Calculated properties

ordered GeBr0.5Cl1.5 [P3m1] by optB86b-vdW -> ΔHf -0.85 eV/atom
ScY2GaN4 [R-3m] by LDA -> hole effective mass (harmonic mean over directions) 0.573 mₑ
monoclinic InSe [C2/m], nanosheet, 2 layers by PBE+D3(BJ) -> surface ionization potential 5.46 eV
NaOCN [R3m] by r2SCAN -> theoretical smallest direct gap 5.19 eV
BaNiGe [Pnma] by r2SCAN -> ΔHf -0.55 eV/atom
Mg(ClO4)2·4H2O [C2/m] by r2SCAN+rVV10 -> volume per atom 9.7 Å3/atom; vs experiment: volume = 10.97 Å³/atom (348 K, diffraction)
24R-ZnS by PBEsol -> hole effective mass (harmonic mean over directions) 0.388 mₑ; vs experiment: ZnS (phase not stated): hole mass = 0.58 m_e
BeSSe4 [I-4] by PBEsol -> ΔHf 0.03 eV/atom